First-principles data

At the r²SCAN+U level, Fe₇Nb(PO₄)₁₂ (P1) shows a magnetic moment of 0.05 μB/atom.
At the r2SCAN meta-GGA level, the La-Pt-Zn compound LaPtZn (P6̄2m) shows a states at the Fermi level of 0.71 per eV per atom.
At the vdW-DF-C09 level, 1T-palladium diselenide (remark: without LO-TO splitting) shows a highest zone-center phonon of 228 cm-1. Measurements on PdSe2 (orthorhombic puckered pentagonal layered, Pbca) find a highest zone-centre phonon of 271.5 cm⁻¹ (300 K, Raman).
According to r2SCAN meta-GGA, KNaGdNbO₅ (P4/nmm) has a highest phonon frequency of 843 cm-1, a highest longitudinal phonon frequency at gamma of 839 cm-1, a mean phonon frequency of 310 cm-1, a Debye temperature of the mean phonon frequency of 594 K, a widest phonon gap of 37 cm-1 and a zero point energy of 57.6 meV/atom.
According to r²SCAN shifted to the HSE06 gap, Li₁₆Ta₂ON₈ (R3̄) has a refractive index at 589 nm (across c) of 2.17 and a refractive index at 589 nm (along c) of 2.15.
At the r2SCAN meta-GGA level, vanadium molybdenum indium carbide (V₄Mo₂In₃C₃) (C2/c) shows an electrons per atom (filled shells, V 3d) of 3.9, a band centre from the Fermi level (filled shells, V 3d) of -2.54 eV, an electrons per atom (filled shells, Mo 4d) of 5.2, a band centre from the Fermi level (filled shells, Mo 4d) of -3.35 eV, an electrons per atom (filled shells, In 5s) of 1.1 and a band centre from the Fermi level (filled shells, In 5s) of -6.28 eV.
At the r2SCAN meta-GGA level, Sc2Ti3Co2 (C2/m) shows an electrons per atom (filled shells, Sc 3d) of 1.9, a band centre from the Fermi level (filled shells, Sc 3d) of -1.40 eV, an electrons per atom (filled shells, Ti 3d) of 2.9, a band centre from the Fermi level (filled shells, Ti 3d) of -1.64 eV, an electrons per atom (filled shells, Co 3d) of 7.9 and a band centre from the Fermi level (filled shells, Co 3d) of -2.29 eV.
At the r2SCAN meta-GGA level, Zr₄InC₂Se (P6̄m2) shows a states at the Fermi level per eV per atom of its element (Zr 4d) of 0.30, a states at the Fermi level per eV per atom of its element (In 5s) of 0.025, a states at the Fermi level per eV per atom of its element (In 5p) of 0.11, a states at the Fermi level per eV per atom of its element (C 2p) of 0.022 and a states at the Fermi level per eV per atom of its element (Se 4p) of 0.022.
According to r²SCAN+rVV10 with HSE06 band edges, a monoclinic Al₂O₃ (100)/HgF₂ (110) heterostructure has a valence offset (film less substrate) of 0.76 eV and a conduction offset (film less substrate) of 4.92 eV.
At the r²SCAN and r²SCAN+rVV10 level, 1T-zirconium disulfide (P3̄m1) shows a highest polar longitudinal frequency of 350 cm-1.
At the the study of a defect (r²SCAN+rVV10, against HSE06's band edges) level, the Hᵢ defect in In₄As₃P (P4̄3m) shows a defect's formation energy in mid-gap, under the growth that favours it of 1.31 eV.
At the r2SCAN meta-GGA level, manganese nickel antimonide (Mn₂Ni₉Sb) (P4/mmm) shows a bulk modulus of 184 GPa.
At the HSE06 hybrid DFT level, LaCm₃O₄Br₄ (Amm2) shows a calculated least direct gap of 5.38 eV and a calculated band gap with spin-orbit coupling of 5.00 eV.
According to r2SCAN meta-GGA, FeIr (I41/amd) has a field gradient Vzz (Fe) of -0.90 ×10²¹ V/m².
At the r2SCAN meta-GGA level, the Co-Ni-Zn compound CoNi₆Zn (P4/mmm) shows a formation energy of -0.07 eV/atom.
At the r2SCAN meta-GGA level, the (010) surface of vanadium chromium boride (VCrB₃) (Cmcm) (top layer Cr, then B) shows a moment within spheres of topmost atoms (Cr) of 2.48 μB.
According to r2SCAN meta-GGA, PtCu3Zn4 (Pmma) has a nearest neighbours (Cu–Zn) of 2.55 Å and a nearest neighbours (Pt–Zn) of 2.61 Å.
According to SevenNet-0 (machine-learned potential), Sc2Ti2Ni8Al3Ga (Cm) has a formation energy of -0.62 eV/atom.
According to r2SCAN meta-GGA, CaSn2F11 (Ibam) has a mean Bader charge (Ca) of 1.77 e, a mean Bader charge (Sn) of 2.87 e and a mean Bader charge (F) of -0.68 e.
According to r²SCAN+rVV10 with HSE06 band edges, a hexagonal GaN (0001)A/hexagonal BN (0001) heterostructure has a valence offset (film less substrate) of -1.23 eV and a conduction offset (film less substrate) of -3.55 eV.
At the r2SCAN meta-GGA level, the (110) surface of Zr-Ag-Zn compound Zr₄AgZn (P4/mmm) (film 9.2 angstroms in thickness) shows a work function of 4.06 eV.
At the r2SCAN meta-GGA level, Pd3Cd (P63/mmc) shows a density of states within about 0.4 eV of the Fermi level of 0.803 states/eV per atom, a shear modulus (Hill average) of 34.50 GPa, a Young's modulus (Hill average) of 96.19 GPa, an elastic constant C11 of 199.6 GPa, an elastic constant C12 of 147.1 GPa and an elastic constant C13 of 106.7 GPa.
According to r²SCAN+rVV10 with HSE06 band edges, the Y_Cd defect in mercury cadmium chloride (HgCd₃Cl₈) (R3̄m) (at the chemical potentials of the host's decomposition phases) has a formation energy with Fermi level at valence band top (charge +1) of -1.57 eV and a formation energy with Fermi level at valence band top (charge -1) of 4.56 eV.
According to r²SCAN+rVV10, Au₅Ge₂Te₇ (C2) has a volume of 29.8 Å³/atom.